DFT results

Q: What does r²SCAN+rVV10 give for CsCeMnSe3 (Cmcm, orthorhombic)?
A: The electron mass (along c) is 2.8 m_e.

Q: What does HSE06 give for Li2LaYTe4 (P2/m, monoclinic)?
A: The calculated band gap is 1.56 eV.

Q: What does optB88-vdW give for the (001) face of beta-OsP4 (11.7 Å film)?
A: The calculated smallest direct gap is 0.368 eV.
Experiment gives bulk OsP4 (h, triclinic, P-1) a band gap of 0.6 eV (powder, 450 to 500 K, thermal gap, twice the resistivity activation energy, resistivity vs temperature).

Task: estimate the r²SCAN result for BaIrAuGa2 (P4/mmm).
Answer: reflectance (450 nm) 44 %, reflectance (550 nm) 40 %, reflectance (633 nm) 40 % and reflectance (650 nm) 40 %

Task: estimate the r²SCAN with HSE06 band edges result for HfGe2 deposited on Si(110).
Answer: electron barrier 0.441 eV and hole barrier 0.678 eV

Task: estimate the r²SCAN result for CaCuN (Cmcm, orthorhombic).
Answer: field gradient Vzz (Ca) -6.53 ×10²¹ V/m², field gradient's asymmetry (Ca) 0.29, quadrupole coupling size (Ca) 6.44 MHz, highest NQR line (Ca) 1.37 MHz, field gradient Vzz (Cu) -10.8 ×10²¹ V/m² and field gradient's asymmetry (Cu) 0.09

Task: estimate the r²SCAN+rVV10 result for Cr3N2 (R-3c).
Answer: formation energy -0.51 eV/atom

Task: estimate the PBE0 result for Mg2Mo3O8 (P63mc).
Answer: volume 10.9 Å³/atom
Experiment gives Mg2Mo3O8 (P63mc) a volume of 10.93 Å³/atom (293 K, diffraction).

Task: estimate the r²SCAN result for La3Ni3Sb4 (I-43d, cubic).
Answer: density 7.69 g/cm³

Task: estimate the SevenNet-0 (machine-learned potential) result for SrO4 (C2/c) (remark: doubtful: it relaxed to a cell whose proportions differ from the given one's by over 8%).
Answer: formation energy -1.11 eV/atom

Q: What does r²SCAN give for Y6AsP2Se3 (C2/m, monoclinic)?
A: The mean Bader charge (Y) is 1.78 e, the mean Bader charge (As) is -1.96 e, the mean Bader charge (P) is -2.08 e and the mean Bader charge (Se) is -1.52 e.

Q: What does r²SCAN+DMFT at 600 K with a fixed double counting give for ScFeC (P42/mmc) (double counting: fixed, bands: r2scan, kelvin: 600)?
A: The magnetic ions' share of the states at the poorer edge of the gap by DMFT, taken as 0 if there is no gap or a wide band sets it is 0.00 %.

Q: What does r²SCAN+rVV10 give for Cs2Np2SeS3 (P3m1)?
A: The mean Bader charge (Cs) is 0.77 e, the mean Bader charge (Np) is 1.86 e, the mean Bader charge (Se) is -1.27 e and the mean Bader charge (S) is -1.33 e.

Task: estimate the r²SCAN result for As_Ge-As_Ge in tetragonal GeO2.
Answer: transition level above valence band (+2/0) 2.19 eV

Task: estimate the r²SCAN+rVV10 shifted to the HSE06 gap result for AcHICl (R3m).
Answer: onset of direct absorption at 1 per μm 4.94 eV, calculated onset above band gap 0.08 eV, onset of direct absorption at 10 per μm 5.22 eV, direct absorption at 589 nm 0.00 per μm and efficiency of an ideal solar cell 0.5 μm thick by direct absorption 0.0 %

Q: What does r²SCAN with spin–orbit coupling give for electrons in Y4Al2O9 (P21/c)?
A: The Seebeck coefficient at 600 K (doping 1e+18 per cm³) is -496 μV/K, the Seebeck coefficient at 600 K (doping 1e+19 per cm³) is -300 μV/K and the Seebeck coefficient at 600 K (doping 1e+20 per cm³) is -127 μV/K.